Simulation summary

When Y2Cu2O5 [Pna21] is calculated with r2SCAN meta-GGA, the antiferromagnetic ordering temperature is 32 K, the mean-field estimate of the ordering temperature is 75 K, the T_CW is 69 K, the spin wave (SW) bandwidth W_SW is 75 meV, the highest magnon speed is 3.1 km s⁻¹ and the smallest spin wave velocity is 1.1 km s⁻¹.
When Tl2VBr5Cl [I4mm] is calculated with r2SCAN+U+rVV10, the antiferromagnetic ordering temperature is 1.6 K, the mean-field estimate of the ordering temperature is 3.8 K, the T_CW is -3.1 K, the spin wave (SW) bandwidth W_SW is 2.2 meV and the highest magnon speed is 1.6 km s⁻¹.
When MnInTiSe3 [P2_1/m] is calculated with r2SCAN meta-GGA (remark: With all its spins parallel, the crystal lies 27 meV per spin above this order in r2SCAN, which is far less than in the model. So its spins don't follow the model, and none of these values can be relied on), the antiferromagnetic ordering temperature is 207 K, the mean-field estimate of the ordering temperature is 595 K, the T_CW is -379 K, the spin wave (SW) bandwidth W_SW is 346 meV and the highest magnon speed is 29 km s⁻¹.
We ran r2SCAN meta-GGA on zinc-blende CoO [F-43m] and found that its antiferromagnetic ordering temperature is 55 K, its mean-field estimate of the ordering temperature is 159 K and its T_CW is -568 K. In the lab, CoO (Fm-3m) shows a Curie-Weiss temperature of -330 K (fcc magnetic ion lattice). In the lab, CoO (cubic, Fm-3m) shows a Néel temperature of 291 K.
When ZrTaCo2 [P2_1/m] is calculated with r2SCAN meta-GGA (remark: The state that began with all its spins parallel has moments of quite other sizes, and lies 28 meV per spin above this order in r2SCAN, which is far less than in the model. So its spins don't follow the model, and none of these values can be relied on), the antiferromagnetic ordering temperature is 275 K, the mean-field estimate of the ordering temperature is 366 K, the spin wave (SW) bandwidth W_SW is 548 meV and the highest magnon speed is 160 km s⁻¹.
We ran r2SCAN meta-GGA on Li8TaO6 [P-1] and found that its antiferromagnetic ordering temperature is 24 K, its mean-field estimate of the ordering temperature is 36 K, its T_CW is -26 K, its spin wave (SW) bandwidth W_SW is 21 meV, its highest magnon speed is 12 km s⁻¹ and its smallest spin wave velocity is 3.9 km s⁻¹.
When Co2MoGa [P4/mmm] is calculated with r2SCAN meta-GGA (remark: The state that began with all its spins parallel has lost its moments, and lies 87 meV per spin above this order in r2SCAN, which is far less than parallel spins do in the model. So its spins don't follow the model, and none of these values can be relied on), the antiferromagnetic ordering temperature is 394 K, the mean-field estimate of the ordering temperature is 619 K, the T_CW is -898 K, the spin wave (SW) bandwidth W_SW is 334 meV and the highest magnon speed is 83 km s⁻¹.
We ran r2SCAN meta-GGA on V3WMn2 [P4/mmm] (remark: may be wrong, to judge by measurements) and found that its antiferromagnetic ordering temperature is 2110 K, its mean-field estimate of the ordering temperature is 3190 K, its T_CW is -5320 K, its spin wave (SW) bandwidth W_SW is 884 meV, its highest magnon speed is 210 km s⁻¹ and its smallest spin wave velocity is 150 km s⁻¹.
We ran r2SCAN+U on Ni5HfO4(BO3)2 [Pnma] and found that its antiferromagnetic ordering temperature is 52 K, its mean-field estimate of the ordering temperature is 140 K, its T_CW is -26 K, its spin wave (SW) bandwidth W_SW is 44 meV, its highest magnon speed is 3.9 km s⁻¹ and its smallest spin wave velocity is 1.8 km s⁻¹.
When MgCoIrAl [F-43m] is calculated with r2SCAN meta-GGA, the antiferromagnetic ordering temperature is 470 K, the mean-field estimate of the ordering temperature is 632 K, the T_CW is -497 K, the spin wave (SW) bandwidth W_SW is 375 meV and the highest magnon speed is 190 km s⁻¹.
When RuIrF6 [P312] is calculated with r2SCAN meta-GGA, the antiferromagnetic ordering temperature is 6.1 K, the mean-field estimate of the ordering temperature is 12 K, the T_CW is -5.3 K, the spin wave (SW) bandwidth W_SW is 6.9 meV, the highest magnon speed is 3.0 km s⁻¹ and the smallest spin wave velocity is 1.2 km s⁻¹.
When SrCaCuO2Br2 [I4mm] is calculated with r2SCAN meta-GGA, the antiferromagnetic ordering temperature is 216 K, the mean-field estimate of the ordering temperature is 430 K, the T_CW is -271 K, the spin wave (SW) bandwidth W_SW is 488 meV and the highest magnon speed is 160 km s⁻¹.
When inverse trirutile Cr2WO6 is calculated with r2SCAN+U, the antiferromagnetic ordering temperature is 46 K, the mean-field estimate of the ordering temperature is 65 K, the T_CW is -27 K, the spin wave (SW) bandwidth W_SW is 17 meV, the highest magnon speed is 4.0 km s⁻¹ and the smallest spin wave velocity is 2.7 km s⁻¹. Experiment gives Cr2WO6 (P42/mnm) a Néel temperature of 44.9 K (from the specific heat, on a polycrystal) and a Curie-Weiss temperature of -196 K.
When VPd6Zn [P4/mmm] is calculated with r2SCAN meta-GGA, the antiferromagnetic ordering temperature is 229 K, the mean-field estimate of the ordering temperature is 341 K, the T_CW is -223 K, the spin wave (SW) bandwidth W_SW is 177 meV and the highest magnon speed is 62 km s⁻¹.
We ran r2SCAN+U on MnPtF6 [R-3] and found that its antiferromagnetic ordering temperature is 17 K, its mean-field estimate of the ordering temperature is 22 K, its T_CW is -24 K, its spin wave (SW) bandwidth W_SW is 2.5 meV and its highest magnon speed is 1.6 km s⁻¹.
We ran r2SCAN meta-GGA on SnReF6 [Fm-3m] and found that its antiferromagnetic ordering temperature is 2.0 K, its mean-field estimate of the ordering temperature is 2.9 K, its T_CW is -5.7 K and its spin wave (SW) bandwidth W_SW is 0.74 meV.
We ran r2SCAN meta-GGA on Sr3Ir2O9 [R-3c] and found that its antiferromagnetic ordering temperature is 145 K, its mean-field estimate of the ordering temperature is 312 K, its T_CW is -334 K, its spin wave (SW) bandwidth W_SW is 55 meV and its smallest spin wave velocity is 17 km s⁻¹.
We ran r2SCAN+U on RbFeF4 [Pbcm] and found that its antiferromagnetic ordering temperature is 139 K, its mean-field estimate of the ordering temperature is 304 K, its T_CW is -310 K, its spin wave (SW) bandwidth W_SW is 31 meV, its highest magnon speed is 14 km s⁻¹ and its smallest spin wave velocity is 1.7 km s⁻¹. In experiments on RbFeF4 (phase not stated), the Néel temperature is 133 K (single crystal, Mössbauer spectroscopy).
When Li3MnPtO6 [C2] is calculated with r2SCAN meta-GGA, the antiferromagnetic ordering temperature is 96 K, the mean-field estimate of the ordering temperature is 174 K, the spin wave (SW) bandwidth W_SW is 186 meV and the smallest spin wave velocity is 3.2 km s⁻¹.
When Ag3Fe(AsO4)2 [C2/m] is calculated with r2SCAN+U, the antiferromagnetic ordering temperature is 5.9 K, the mean-field estimate of the ordering temperature is 35 K and the T_CW is -41 K.
When Tl2NiCl2F2 [C2/m] is calculated with r2SCAN+U+rVV10, the antiferromagnetic ordering temperature is 5.3 K, the mean-field estimate of the ordering temperature is 20 K, the T_CW is 15 K, the spin wave (SW) bandwidth W_SW is 11 meV and the highest magnon speed is 0.78 km s⁻¹.
We ran r2SCAN+U on layered perovskite K2MnF4 and found that its antiferromagnetic ordering temperature is 38 K, its mean-field estimate of the ordering temperature is 93 K, its T_CW is -97 K, its spin wave (SW) bandwidth W_SW is 9.6 meV and its highest magnon speed is 4.3 km s⁻¹. Measurements on it find a Néel temperature of 42.1 K (heat capacity).
When La2NiSnO6 [P2_1/c] is calculated with r2SCAN+U, the antiferromagnetic ordering temperature is 4.7 K, the mean-field estimate of the ordering temperature is 11 K, the T_CW is -26 K, the spin wave (SW) bandwidth W_SW is 4.9 meV and the highest magnon speed is 3.1 km s⁻¹.
When LaCuTa2O7Br [P4/mmm] is calculated with r2SCAN meta-GGA, the antiferromagnetic ordering temperature is 25 K, the mean-field estimate of the ordering temperature is 62 K, the T_CW is -109 K, the spin wave (SW) bandwidth W_SW is 39 meV, the highest magnon speed is 22 km s⁻¹ and the smallest spin wave velocity is 7.2 km s⁻¹.
We ran r2SCAN meta-GGA on Y2MgRhO6 [P2_1/c] and found that its antiferromagnetic ordering temperature is 40 K, its mean-field estimate of the ordering temperature is 52 K, its T_CW is 12 K, its spin wave (SW) bandwidth W_SW is 36 meV, its highest magnon speed is 9.4 km s⁻¹ and its smallest spin wave velocity is 4.7 km s⁻¹.
When MgMnWO6 [P4_2nm] is calculated with r2SCAN+U, the antiferromagnetic ordering temperature is 30 K, the mean-field estimate of the ordering temperature is 39 K, the T_CW is -1.3 K, the spin wave (SW) bandwidth W_SW is 9.3 meV and the highest magnon speed is 2.1 km s⁻¹.
When NiSeO3 [Pnma] is calculated with r2SCAN+U, the antiferromagnetic ordering temperature is 59 K, the mean-field estimate of the ordering temperature is 79 K, the T_CW is -73 K, the spin wave (SW) bandwidth W_SW is 21 meV, the highest magnon speed is 7.7 km s⁻¹ and the smallest spin wave velocity is 6.4 km s⁻¹. In the lab, it shows a Néel temperature of 104 K (distorted perovskite, neutron powder diffraction).
We ran r2SCAN meta-GGA on Rb2IrF6 [P-3m1] and found that its antiferromagnetic ordering temperature is 2.0 K, its mean-field estimate of the ordering temperature is 4.7 K, its T_CW is -3.7 K, its spin wave (SW) bandwidth W_SW is 2.6 meV, its highest magnon speed is 1.6 km s⁻¹ and its smallest spin wave velocity is 0.48 km s⁻¹.
When BaCoOS [Cmcm] is calculated with r2SCAN meta-GGA, the antiferromagnetic ordering temperature is 183 K, the mean-field estimate of the ordering temperature is 483 K and the T_CW is -526 K. When BaCoOS (Cmcm) is measured, the Néel temperature is 222 K (from specific heat and magnetic susceptibility).
When CuCrZrS4 [P2/m] is calculated with r2SCAN meta-GGA, the antiferromagnetic ordering temperature is 61 K, the mean-field estimate of the ordering temperature is 110 K, the spin wave (SW) bandwidth W_SW is 34 meV and the smallest spin wave velocity is 1.6 km s⁻¹.
When CrPSe3S [C2/m] is calculated with r2SCAN+rVV10, the antiferromagnetic ordering temperature is 18 K, the mean-field estimate of the ordering temperature is 103 K, the T_CW is 103 K and the spin wave (SW) bandwidth W_SW is 38 meV.
We ran r2SCAN meta-GGA on Cr2Al3 [P4_132] (remark: With all its spins parallel, the crystal lies 270 meV per spin above this order in r2SCAN, which is far less than in the model. So its spins don't follow the model, and none of these values can be relied on) and found that its antiferromagnetic ordering temperature is 1420 K, its mean-field estimate of the ordering temperature is 2770 K, its T_CW is -2360 K, its spin wave (SW) bandwidth W_SW is 595 meV and its highest magnon speed is 110 km s⁻¹.